Simulation summary

Experimentally, CsInTe2 (C2/c) has a volume of 42.56 Å³/atom (293 K, diffraction). Calculations on CsInTe2 (space group C2/c, #15) with r2SCAN0 yield a V/N of 43.8 A^3/atom.
With r2SCANh, we obtain for MgSc2HfTe6 (space group P-31m, #162) a V/N of 30.4 A^3/atom.
Calculations on Na2TlAsS4 (space group Pmn21, #31) with r2SCAN+rVV10 yield a V/N of 24.8 A^3/atom.
With r2SCAN+SOC, we obtain for PdCu4Sb (space group F-43m, #216) a V/N of 13.8 A^3/atom.
With r2SCAN, we obtain for KHgF4 (space group I4/mcm, #140) a V/N of 16.8 A^3/atom.
With r2SCAN+U, we obtain for Fr3PuF7 (space group Cm) a V/N of 24.8 A^3/atom.
In experiments on DyVO4 (I41/amd), the volume is 13.34 Å³/atom (diffraction). Calculations on DyVO4 (space group I41/amd) with PBEsol yield a V/N of 13.2 A^3/atom.
Experimentally, HfRh (Pm-3m) has a volume of 16.80 Å³/atom (diffraction). With PBE, we obtain for CsCl-type HfRh a V/N of 17.6 A^3/atom.
Calculations on InTaSe2 (space group P-6m2, #187) with r2SCAN yield a V/N of 23.9 A^3/atom.
Calculations on MnAl12 (space group Im-3, #204) with PBEsol yield a V/N of 15.8 A^3/atom.
Calculations on Cs4RbAt5 (space group Immm, #71) with r2SCAN+rVV10 yield a V/N of 58.5 A^3/atom.
Calculations on C16H14N2O4S (space group P-1) with r2SCAN+rVV10 yield a V/N of 9.7 A^3/atom.